Calculations on C12H12S4 (P21/c, #14) (at p = 2 GPa) with HSE06+D3(BJ) yield a volume of 9.0 A^3/atom. As measured, C12H12S4 (P21/c) at ambient pressure has a volume of 10.66 Å³/atom (296 K, diffraction).
With HISS, we obtain for Pb2CdSSe2 (Imm2, #44) a volume of 26.0 A^3/atom.